Calculated properties

PbSn2Br2F4 in Fmm2 / vdW-DF-cx / volume per atom: 21 A^3/atom
CsCl-type ScAg / LAK / volume per atom: 21 A^3/atom [experiment: volume 19.86 Å³/atom (diffraction)]
PdIn2Te3 in No. 164 / DFT (r2SCAN) / volume per atom: 27 A^3/atom
Pb2OS in No. 129 / r2SCAN+rVV10 / crystallographic density Dx: 7.92 g/cm³ / energy above the convex hull of competing phases: 58 meV per atom / cohesive energy: 3.95 eV atom⁻¹
MgAu2 in No. 227 / DFT (PBEsol) / ΔEf: -0.3 eV atom⁻¹
C in Fmmm, +1% uniaxial strain along [100] / optB88-vdW / wavenumber of the lowest-lying optical phonon at the Brillouin zone centre (negative if imaginary): 845.5 1/cm
MgZn2O3 in No. 139, -2.25% uniaxial strain along [001] / DFT (PBEsol) / wavenumber of the lowest-lying optical phonon at the Brillouin zone centre (negative if imaginary): 125.8 1/cm / κl,avg (300 K): 11.46 W/mK / 300 K lattice thermal conductivity (LTC) transverse to the c axis: 11.86 W/mK / mean κ_lat of the monoisotopic crystal at T = 300 K: 11.60 W/mK
Na2MgSnTe4 in No. 7 / hybrid DFT (HSE06) / calculated bandgap energy: 1.5 eV
V5Sn2Si in No. 140 / DFT (r2SCAN) / volume per atom: 16 A^3/atom
Pt5Au in P4/mmm, (001) surface / RPBE / RPBE adsorption energy of H: -0.50 eV / OH adsorption energy (RPBE): 0.48 eV / RPBE adsorption energy of H relative to that of OH: -0.98 eV
AgSnCl3 in No. 161 / DFT (r2SCAN) / high-frequency dielectric constant: 4.13
TaVN2 in P-6m2 / DFT (PBEsol) / elastic Debye temperature θD: 669.4 K
hcp Lu / DFT (PBEsol) (remark: without LO-TO splitting) / highest optical phonon frequency at Γ: 127 1/cm
CaPd2Ge2 in I4/mmm / DFT (PBEsol) / a: 4.254 angstrom / cell length c: 10.16 angstrom / crystallographic density Dx: 7.192 g/cm³ / mean nearest-neighbor separation: 2.642 angstrom [experiment: a = 4.322, c = 9.967 Å (ThCr2Si2-type tetragonal, 300 K, powder XRD)]
antifluorite Na2Se in Fm-3m, +3% uniaxial strain along [001] / PET-OMAD-S (machine-learned potential) / strain-induced change in total energy: 2.573 meV per atom / applied uniaxial stress (σ > 0 for tension): 1.088 GPa
Ni2In-type MnNiGa / DFT (PBE) / crystallographic density Dx: 7.95 g/cm³ / energy above the convex hull of competing phases: 31 meV per atom / cohesive energy: 4.00 eV atom⁻¹ / DOS at EF: 0.57 per eV per atom